{"formula": "wurtzite GaAs", "sg": "P63mc", "xc": "DFT-LDA", "remark": "without LO-TO splitting", "maximum zone-center phonon frequency (no LO-TO splitting) [1/cm]": 270, "observed": "GaAs (P63mc): highest zone-centre phonon = 267 cm⁻¹ (nanostructure, Raman scattering at room temperature)"}
{"formula": "cesium trifluorozincate", "sg": "P63/mmc", "xc": "r2SCAN meta-GGA", "convex hull distance ΔE_hull [meV/atom]": 18, "cohesive energy [eV per atom]": 3.73, "density [g/cc]": 4.73}
{"formula": "FeNi4Cu3", "sg": "I4/mmm", "xc": "r2SCAN meta-GGA", "average volume of iron atoms by Bader partitioning [Å^3]": 10.2, "average volume of nickel atoms by Bader partitioning [Å^3]": 11.2, "average volume of copper atoms by Bader partitioning [Å^3]": 10.9}
{"formula": "Ag3AsSe4", "sg": "P-43m", "case": "-2.4% (111) biaxial strain, out-of-plane dimension fixed", "xc": "r2SCAN meta-GGA", "remark": "without LO-TO splitting", "maximum zone-center phonon frequency (no LO-TO splitting) [1/cm]": 247}
{"formula": "Na2DyBiSe4", "sg": "P2/m", "xc": "r²SCAN+rVV10", "electron occupation of the 5d subshell per dysprosium atom": 1.8, "electron occupation of the 6s subshell per bismuth atom": 2.0, "band center ε_6s − E_VBM of occupied Bi states [eV]": -9.85, "electron occupation of the 6p subshell per bismuth atom": 2.2, "electron occupation of the 4p subshell per selenium atom": 4.8, "band center ε_4p − E_VBM of occupied Se states [eV]": -1.82}
{"formula": "Rb2NaRhCl6", "sg": "P-3m1", "xc": "HSE06 hybrid DFT", "calculated bandgap energy [eV]": 3.41}
{"formula": "Ir7In", "sg": "Fm-3m", "case": "cell parameters taken from Pt7In", "xc": "DFT (PBEsol)", "B0 [GPa]": 249}
{"formula": "K2NiF4-type Ca2SiO4", "sg": "I4/mmm", "case": "P on Si's site", "xc": "DD-RSH-CAM", "trap level Et − Ev (-/+) [eV]": 6.05, "trap depth Ec − Et (-/+) [eV]": 1.88}
{"formula": "Ti2FeNiSb2", "sg": "R3m", "xc": "r2SCAN meta-GGA", "effective mass of holes in the a–b plane [m_e]": 1.4, "effective mass of holes in the c direction [m_e]": 1.4}
{"formula": "Sr2ZnBiAs", "sg": "P21/m", "xc": "r²SCAN shifted to the HSE06 gap + SOC", "long-wavelength index of refraction": 3.40, "clamped-ion dielectric permittivity ε(∞)": 11.6, "optical constant n at 589 nm": 3.56, "zero-frequency electronic birefringence Δn(0)": 0.948, "optical birefringence at 589 nm": 0.785, "energy at which direct absorption first reaches 1 per micrometre [eV]": 0.53}
{"formula": "Fe6CoRh5", "sg": "Immm", "xc": "r2SCAN meta-GGA", "EFG Vzz (Co) [×10²¹ V/m²]": -0.18, "asymmetry parameter of the electric field gradient at Co": 0.25, "magnitude of e²qQ/h at the Co site [MHz]": 1.85, "highest ν_NQR(Co) [MHz]": 0.394}
{"formula": "CaYMgZn", "sg": "F-43m", "xc": "r2SCAN meta-GGA", "λ_dip (reflectance) [nm]": 620, "dip reflectance [%]": 46}
{"formula": "CaCrSiO5", "sg": "C2/c", "xc": "r²SCAN+U", "elastic stiffness C46 [GPa]": 26.4}
{"formula": "NaPb2MnF11", "sg": "C2/m", "xc": "r²SCAN+U", "n-type DOS effective mass [m_e]": 0.67, "conduction band effective density of states Nc at 300 K [cm^-3]": 1.4e+19, "spacing of the two lowest conduction bands in the spin channel of the CBM [eV]": 0.91, "hole effective mass mp* [m_e]": 4.4, "density of states effective mass of holes [m_e]": 9.2, "effective DOS Nv (T = 300 K) [cm^-3]": 7e+20}
{"formula": "trigonal dititanium oxide (01-11)/tetragonal copper zinc germanium selenide (001) interface", "xc": "r²SCAN+rVV10", "shortest interatomic distance across the interface [Å]": 2.42, "interface dipole Δ [eV]": -1.16}
{"formula": "beta-trisilicon tetranitride", "sg": "P63/m", "case": "Al(Si)–C(N)", "xc": "r2SCAN meta-GGA", "trap level Et − Ev (0/+) [eV]": -0.28, "acceptor ionization energy (-/0) [eV]": 1.12, "trap level Et − Ev (2-/-) [eV]": 2.42}
{"formula": "WTeS/HfSeS van der Waals heterostructure", "xc": "r²SCAN+rVV10", "interlayer binding energy [meV/Å^2]": 15.53, "d_int [Å]": 3.344, "interface dipole Δ [eV]": 0.002}
{"formula": "Zr4CuGa", "sg": "I422", "xc": "r2SCAN meta-GGA", "elastic stiffness C11 [GPa]": 180, "elastic stiffness C12 [GPa]": 71.0, "elastic stiffness C13 [GPa]": 91.4, "elastic stiffness C33 [GPa]": 150, "elastic stiffness C44 [GPa]": 26.2, "elastic stiffness C66 [GPa]": 55.4}
{"formula": "VFe4Pt", "sg": "F-43m", "xc": "r2SCAN meta-GGA", "reflectivity for light of wavelength 450 nm [%]": 55, "reflectivity for light of wavelength 550 nm [%]": 59, "reflectivity for light of wavelength 633 nm [%]": 57, "reflectivity for light of wavelength 650 nm [%]": 58}
{"formula": "zirconium silicon sulfide", "sg": "P4/nmm", "xc": "rVV10", "isotropic modulus of rigidity [GPa]": 84.2, "orientation-averaged Young's modulus [GPa]": 205, "polycrystalline Poisson's ratio ν": 0.220, "stiffness matrix element C11 [GPa]": 245, "stiffness matrix element C12 [GPa]": 66.3, "stiffness matrix element C13 [GPa]": 77.3}
{"formula": "Mn4SnC2As", "sg": "P-6m2", "xc": "HSEsol", "remark": "not the ground state", "net magnetization [Bohr magnetons per atom]": 1.62}
{"formula": "NaNiO2", "sg": "Pmmn", "case": "(100) surface, 4.2 Å film", "xc": "r2SCAN meta-GGA", "maximum spin magnetic moment on a single atom [μB]": 1.551}
{"formula": "ZrFe4Ir", "sg": "F-43m", "xc": "r2SCAN meta-GGA", "ΔEf [eV per atom]": -0.23}
{"formula": "Ba2PrNbO6", "sg": "P21/c", "xc": "r2SCAN meta-GGA", "average volume of barium atoms by Bader partitioning [Å^3]": 23.6, "average volume of praseodymium atoms by Bader partitioning [Å^3]": 16.6, "average volume of niobium atoms by Bader partitioning [Å^3]": 8.9, "average volume of oxygen atoms by Bader partitioning [Å^3]": 14.6}
{"formula": "ε-Au3In", "case": "under biaxial strain of -0.75% in the (001) plane", "xc": "r2SCAN meta-GGA", "wavenumber of the lowest-lying optical phonon at the Brillouin zone centre (negative if imaginary) [1/cm]": 37.54}
{"formula": "Zr4Ga3Ge(112) surface", "sg": "Pmm2", "xc": "r2SCAN meta-GGA", "surface energy γ [J/m^2]": 1.84}
{"formula": "1T-nickel ditelluride", "sg": "P-3m1", "xc": "r²SCAN+D3", "volume per atom [Å³ per atom]": 22.4, "observed": "volume = 22.94 Å³/atom (diffraction)"}
{"formula": "Sc2Fe3Co", "sg": "P63/mmc", "xc": "r2SCAN meta-GGA", "density [g/cc]": 6.02, "decomposition energy (negative if stable) [meV/atom]": 22, "cohesive energy [eV per atom]": 4.69, "density of states at the Fermi energy [per eV per atom]": 0.37}
{"formula": "film of trigonal lanthanum oxide (0001) on trigonal Ge2As2Te5 (0001)", "xc": "r²SCAN+rVV10 with HSE06 band edges", "barrier height for holes going from the film to the substrate [eV]": -1.27, "barrier height for electrons going from the substrate to the film [eV]": 3.55}
{"formula": "CsRhS2", "sg": "R-3m", "xc": "r2SCAN meta-GGA", "me* [m_e]": 0.42}
{"formula": "t-elemental selenium", "case": "uniaxially strained by +1.5% along [11-20]", "xc": "r²SCAN+D3(BJ)", "volume per atom [Å³ per atom]": 27.2, "observed": "unstrained Se (P3121): volume = 26.10 Å³/atom (diffraction)"}
{"formula": "EuYbI4", "sg": "P2/m", "xc": "r²SCAN+rVV10", "EFG Vzz (Eu) [×10²¹ V/m²]": -1.86, "asymmetry parameter of the electric field gradient at Eu": 0.46, "magnitude of e²qQ/h at the Eu site [MHz]": 40.7, "highest ν_NQR(Eu) [MHz]": 11.8}